Compound, Space group, Case, Functional, Result, measured
Al2S3 (aluminum sulfide), R-3c, -, PET-OMAD-S (machine-learned potential), elastic modulus C44 49.22 GPa; ν (Hill average) 0.273; polycrystalline longitudinal sound velocity 7.645 km s⁻¹; transverse acoustic velocity vT in polycrystalline form 4.270 km s⁻¹; Debye temperature ΘD from the average sound velocity 549.5 K, -
Ir2P (diiridium phosphide), Fm-3m, -, DFT-PBEsol, elastic modulus C44 51.88 GPa; ν (Hill average) 0.349; polycrystalline longitudinal sound velocity 5.222 km s⁻¹; transverse acoustic velocity vT in polycrystalline form 2.516 km s⁻¹; Debye temperature ΘD from the average sound velocity 348.4 K, -
NaYS2 (sodium yttrium sulfide), R-3m, -, PET-OMAD-S (machine-learned potential), elastic modulus C44 28.86 GPa; ν (Hill average) 0.224; polycrystalline longitudinal sound velocity 5.219 km s⁻¹; transverse acoustic velocity vT in polycrystalline form 3.114 km s⁻¹; Debye temperature ΘD from the average sound velocity 365.7 K, -
CdSe (cadmium selenide), Cmc21, -, PET-OMAD-S (machine-learned potential), elastic modulus C44 12.45 GPa; ν (Hill average) 0.373; polycrystalline longitudinal sound velocity 3.527 km s⁻¹; transverse acoustic velocity vT in polycrystalline form 1.585 km s⁻¹; Debye temperature ΘD from the average sound velocity 175.0 K, "CdSe (P63mc): Poisson's ratio 0.38 (polycrystal, 295 K, from pulse-echo speeds of sound), longitudinal speed of sound 3.68 km/s (polycrystal, 295 K, ultrasonic pulse-echo), transverse speed of sound 1.54 km/s (300 K), Debye temperature 181 K"
TiNbCN, P4/mmm, -, MACE-MPA-0 (machine-learned potential), elastic modulus C44 138.4 GPa; ν (Hill average) 0.268; polycrystalline longitudinal sound velocity 8.906 km s⁻¹; transverse acoustic velocity vT in polycrystalline form 5.017 km s⁻¹; Debye temperature ΘD from the average sound velocity 760.1 K, "TiNbCN (alloy, Fm-3m): Poisson's ratio 0.22 (sound velocity)"
anatase titanium dioxide, I41/amd, -, PET-OMAD-S (machine-learned potential), elastic modulus C44 38.39 GPa; ν (Hill average) 0.370; polycrystalline longitudinal sound velocity 8.190 km s⁻¹; transverse acoustic velocity vT in polycrystalline form 3.716 km s⁻¹; Debye temperature ΘD from the average sound velocity 555.9 K, "TiO2 (phase not stated): Poisson's ratio 0.268 (single crystal), longitudinal speed of sound 9.15 km/s (298 K); TiO2 (rutile, P42/mnm): transverse speed of sound 5400 m/s (average value), Debye temperature 760 K"
In6As4SbP, P3m1, periodic 1/1 multilayer, PET-OMAD-S (machine-learned potential), elastic modulus C44 21.31 GPa, -
fluorite-type PtGa2, Fm-3m, -, DFT-PBE, elastic modulus C44 26.88 GPa; ν (Hill average) 0.407; polycrystalline longitudinal sound velocity 3.672 km s⁻¹; transverse acoustic velocity vT in polycrystalline form 1.453 km s⁻¹; Debye temperature ΘD from the average sound velocity 186.8 K, -
zinc-blende ZnO, -, -, DFT-PBEsol, elastic modulus C44 64.17 GPa; ν (Hill average) 0.375; polycrystalline longitudinal sound velocity 5.889 km s⁻¹; transverse acoustic velocity vT in polycrystalline form 2.633 km s⁻¹; Debye temperature ΘD from the average sound velocity 388.0 K, "ZnO (P63mc): Poisson's ratio 0.351 (ceramic, 298 K, 0.5% porosity), Debye temperature 415 K; ZnO (zincite, P63mc): longitudinal speed of sound 6.4 km/s, transverse speed of sound 2.803 km/s (polycrystal, 298 K, 99% dense, ultrasonic interferometry)"
corundum-type gallium oxide, -, -, PET-OMAD-S (machine-learned potential), elastic modulus C44 78.08 GPa; ν (Hill average) 0.309; polycrystalline longitudinal sound velocity 7.231 km s⁻¹; transverse acoustic velocity vT in polycrystalline form 3.802 km s⁻¹; Debye temperature ΘD from the average sound velocity 593.1 K, "Ga2O3 (C2/m): Poisson's ratio 0.31 (single crystal, resonant ultrasound spectroscopy), Debye temperature 562 K (single crystal, from elastic constants measured by resonant ultrasound spectroscopy)"
rock-salt TaC, Fm-3m, at 6 GPa, DFT-PBEsol, elastic modulus C44 186.5 GPa; ν (Hill average) 0.236; polycrystalline longitudinal sound velocity 6.809 km s⁻¹; transverse acoustic velocity vT in polycrystalline form 4.004 km s⁻¹; Debye temperature ΘD from the average sound velocity 598.6 K, "TaC (B1, Fm-3m) at ambient pressure: C44 153 GPa (single crystal, ultrasonics); TaC (Fm-3m) at ambient pressure: Poisson's ratio 0.24 (298 K), Debye temperature 616 K (calorimetric, per gram-atom basis, average or preferred value, low-temperature heat capacity)"
hexagonal titanium diboride, -, -, PET-OMAD-S (machine-learned potential), elastic modulus C44 238.8 GPa; ω_max(Γ) of the simulation cell 887.0 cm^-1; ν (Hill average) 0.118; polycrystalline longitudinal sound velocity 11.17 km s⁻¹; transverse acoustic velocity vT in polycrystalline form 7.353 km s⁻¹; Debye temperature ΘD from the average sound velocity 1180 K, "C44 250 GPa (hexagonal, single crystal, 298 K), Poisson's ratio 0.11 (298 K), longitudinal speed of sound 11.3 km/s (ceramic, elastic shock wave velocity), transverse speed of sound 7431 m/s (ceramic), Debye temperature 1024 K"
HgZnSeTe, R3m, -, DFT (LDA), elastic modulus C44 17.20 GPa; ν (Hill average) 0.349; polycrystalline longitudinal sound velocity 3.286 km s⁻¹; transverse acoustic velocity vT in polycrystalline form 1.583 km s⁻¹; Debye temperature ΘD from the average sound velocity 176.1 K, -
ScGaN2, P3m1, -, PET-OMAD-S (machine-learned potential), elastic modulus C44 54.94 GPa; ν (Hill average) 0.329; polycrystalline longitudinal sound velocity 7.110 km s⁻¹; transverse acoustic velocity vT in polycrystalline form 3.587 km s⁻¹; Debye temperature ΘD from the average sound velocity 512.3 K, -
K2O6BrCl, R3m, -, SevenNet-0 (machine-learned potential), elastic modulus C44 4.07 GPa; ω_max(Γ) of the simulation cell 861.1 cm^-1; mixing energy relative to KO3Br and KO3Cl in the R3m structure 4.984 meV per atom; ν (Hill average) 0.347; polycrystalline longitudinal sound velocity 2.694 km s⁻¹; transverse acoustic velocity vT in polycrystalline form 1.304 km s⁻¹, -
InB3N4, P-43m, -, DFT-r2SCAN, elastic modulus C44 152.2 GPa; ν (Hill average) 0.276; Vickers hardness (empirical model) 22.25 GPa; polycrystalline longitudinal sound velocity 9.542 km s⁻¹; transverse acoustic velocity vT in polycrystalline form 5.308 km s⁻¹; Debye temperature ΘD from the average sound velocity 877.4 K, -
YAg2Sn, Fm-3m, -, LAK, elastic modulus C44 31.36 GPa; ν (Hill average) 0.415, -